Calculated properties

We ran DFT-PBEsol on Al2S3 (space group Cc) and found that its V/N is 21 Å3/atom.
We ran DFT-r2SCAN on Zn7BeSe7Te (space group P3m1) and found that its V/N is 23 Å3/atom.
When Rb₂KPdO₂ (space group Pnnm) is calculated with r2SCAN+rVV10, the V/N is 23 Å3/atom.
We ran r2SCAN+U on Co₃In₂O₈ (space group C2/m) and found that its V/N is 10 Å3/atom.
When BaCuSn2S4 (space group Cmcm) is calculated with DFT-r2SCAN, the V/N is 24 Å3/atom.
When Ti2Ta4Nb (space group P-1) is calculated with DFT-r2SCAN, the V/N is 18 Å3/atom.
When Ba₂ScO₃F (space group P4/nmm) (-0.8% uniaxial strain parallel to [001]) is calculated with DFT-r2SCAN, the V/N is 17 Å3/atom.
We ran r2SCAN+U+rVV10 on V6O5F19 (space group P1) and found that its V/N is 12 Å3/atom.
We ran DFT-r2SCAN on Sr₂Au₄InGa₃ (space group P4̄m2) and found that its V/N is 22 Å3/atom.
We ran DFT-HSE06 on Nb6WSi (space group Pm-3) and found that its V/N is 17 Å3/atom.
When Ni2In-type barium difluoride is calculated with DFT-PBEsol, the V/N is 16 Å3/atom. In experiments on BaF2 (Fm-3m), the volume is 19.86 Å³/atom (diffraction).
When Hg₄STe₃ (space group Pmm2) is calculated with DFT-r2SCAN, the V/N is 33 Å3/atom.
We ran HSE06+D3(BJ) on CuAgS (space group C2/m) and found that its V/N is 16 Å3/atom. Experimentally, CuAgS (Pmc21) has a volume of 17.63 Å³/atom (120 K, diffraction).
When Li4TiS4 (space group I-42m) is calculated with DFT (LDA), the V/N is 19 Å3/atom.
When C₁₆H₁₂Br₂N₄O₂ (space group P1̄) is calculated with r2SCAN+rVV10, the V/N is 11 Å3/atom.
When Nb₄MoGaAl₂ (space group Fmmm) is calculated with DFT-r2SCAN, the V/N is 17 Å3/atom.
We ran PET-MAD-S 1.6 (machine-learned potential) on Sc₂InGaN₄ (space group P4mm) and found that its V/N is 11 Å3/atom.
We ran DFT-r2SCAN on a random mixed crystal of Cu₂Zn₀.₂₅Fe₀.₇₅SnS₄ (space group I4̄2m) and found that its V/N is 20 Å3/atom.
We ran DFT-PBEsol on Zr2Ti3C4N (space group Immm) and found that its V/N is 11 Å3/atom.
We ran DFT-r2SCAN on BaNa₂GeSSe₃ (space group Cm) ((001) biaxial strain, ε = +2%) and found that its V/N is 28 Å3/atom.
When CsAg2BrCl2 (space group Cmcm) is calculated with DFT-PBEsol, the V/N is 31 Å3/atom.
We ran DFT-r2SCAN on ZrAgHg (space group Pnma) and found that its V/N is 20 Å3/atom.
We ran SevenNet-l3i5+D3(BJ) (machine-learned potential) on Na2TeF6 (space group P-31m) and found that its V/N is 15 Å3/atom.
When MgFeSnF₆ (space group C2) is calculated with r2SCAN+U, the V/N is 14 Å3/atom.